| formula | space group | case | method | net magnetization [Bohr magnetons per atom] | observed |
|---|---|---|---|---|---|
| InGa3N4 | Pmn21 | - | HSE06 | 0.00 | - |
| Sn2Au3Co3 | Pm, no. 6 | uniaxial strain ε = +2% along [010] | r2SCAN | 0.00 | - |
| Mo2Y2O7 | Fd-3m, no. 227 | - | r2SCAN | 0.36 | - |
| Ti19O30 | P1, no. 1 | - | r²SCAN+U | 0.00 | - |
| Mo3KSe3 | P63/m, no. 176 | - | r²SCAN+rVV10 | 0.00 | - |
| KSbN2 | I-42d, no. 122 | - | r²SCAN+rVV10 | 0.00 | - |
| Rh2BaGe2 | I4/mmm, no. 139 | - | r2SCAN | 0.00 | - |
| NaVAsO7C | P21, no. 4 | - | r²SCAN+U | 0.09 | - |
| Ni2PtRh | P4mm, no. 99 | - | r2SCAN | 0.72 | - |
| NiMg30CaO32 | P4/mmm, no. 123 | - | r²SCAN+U | 0.03 | - |
| NiRh5Ir4 | P4/mmm, no. 123 | - | HSE06 | 0.09 | - |
| CoCr8 | C2/m, no. 12 | - | PBEsol | 0.25 | - |
| WLaBaNaO6 | Pnnn, no. 48 | - | r2SCAN | 0.00 | - |
| RbCuAlF6 | Pnma | - | r²SCAN+U | 0.00 | - |
| EuSiN2 | I-42d, no. 122 | - | r2SCAN | 1.75 | - |
| Ni16Co4Fe3B6 | F-43m, no. 216 | - | r2SCAN | 0.67 | - |
| CoSrO2F | Imma, no. 74 | - | r²SCAN+U | 0.00 | - |
| AgCo3Ru | R3m, no. 160 | - | r2SCAN | 1.30 | - |
| KEu2TaO6 | C2/m | - | r2SCAN | 1.20 | - |
| Co2RhRb2S4 | Fmmm, no. 69 | - | LDA | 0.33 | - |
| CoMnB2 | Pmc21, no. 26 | at a pressure of 6 GPa | LDA | 0.42 | Co0.5Mn0.5B (alloy, Pnma) at ambient pressure: saturation moment per atom 0.4245 μB (VSM) |
| CuLa2Ge2 | C2/m, no. 12 | - | r2SCAN | 0.00 | - |
| Ni2Ca3O7 | Cmc21, no. 36 | - | r²SCAN+U | 0.00 | - |
| SnMnZn2O6 | P1, no. 1 | - | r²SCAN+U+rVV10 | 0.00 | - |